Computed values

crystal & symmetry & case & method & computed energy band gap [eV] & expt. \\
\hline
Cs2RbKCl4 & P4/mmm & - & HSE & 6.52 & - \\
RbFeAlF7 & P4mm & - & r²SCAN & 2.96 & - \\
ordered In0.5Ga0.5P & P3m1, no. 156 & uniaxial [0001] strain of +3.6% & GW (G0W0@PBE) & 1.14 & unstrained In0.5Ga0.5P (phase not stated): band gap 1.8 eV \\
YbCd2 & P6/mmm, no. 191 & - & r²SCAN & 0.00 & - \\
zinc-blende GaAs & F-43m & at 1 GPa & PBE+D3 & 0.44 & GaAs (cubic, F-43m) at ambient pressure: band gap 1.42 eV (direct) \\
parascandolaite (KMgF3) & - & - & HSE06@PBE & 9.62 & - \\
K2CuTaSe4 & Fddd, no. 70 & - & HSE & 2.88 & - \\
Ba2PCl & R-3m, no. 166 & - & GW (G0W0@r2SCAN) & 2.29 & - \\
LiBeF3 & R-3c, no. 167 & - & r2SCAN0 & 12.01 & - \\
rocksalt BaS & - & -2.4% biaxial (110) strain at constant perpendicular cell length & vdW-DF-cx & 2.09 & unstrained BaS (Fm-3m): band gap 3.88 eV \\
Sr2BN2Br & R-3m, no. 166 & - & HSE & 3.54 & - \\
PtS & P42/mmc & +3% uniaxial strain along [001] & GW (G0W0@PBE) & 0.88 & unstrained PtS (P42/mmc): optical gap 1.4 eV (at an unstated temperature, by diffuse reflectance) \\
Li5GeN3 & Imm2, no. 44 & start: r²SCAN & GW (G0W0@r2SCAN) & 3.60 & - \\
TlLaSe2 & Fd-3m & - & HSE & 1.96 & - \\
TlAlS2 & C2/c, no. 15 & - & GGA-PBE & 2.22 & - \\
LaUO4 & I41/amd, no. 141 & - & r²SCAN & 0.16 & - \\
HfSnO4 & P-4m2 & - & HSE06@PBE & 3.16 & - \\
RuNiGe2(1 0 0) surface & P21, no. 4 & film thickness 9.5 Å & r²SCAN & 0.00 & - \\
SrPdCl6 & F-43m, no. 216 & - & r2SCAN+rVV10 & 1.00 & - \\
wurtzite AlN & P63mc & +1% biaxial strain in the (0001) plane & HSE06@PBE & 5.33 & unstrained AlN (wurtzite, P63mc): band gap 6.1 eV (0 K) \\
HfSiC2 & P3m1 & -0.8% uniaxial strain along [1-100] & GGA-PBE & 1.14 & - \\
NaYS2 & R-3m, no. 166 & - & GW (G0W0@PBE) & 3.65 & NaYS2 (R-3m): optical gap 4.01 eV (at room temperature, from photoluminescence excitation spectra, on an Eu-doped single crystal) \\
Th4Si3Te2 & P-3m1, no. 164 & - & r²SCAN & 0.00 & - \\
Pb4SeBr6 & Cm & - & G0W0 with spin-orbit coupling & 2.69 & Pb4SeBr6 (Imm2): optical gap 1.6 eV (reflection spectra) \\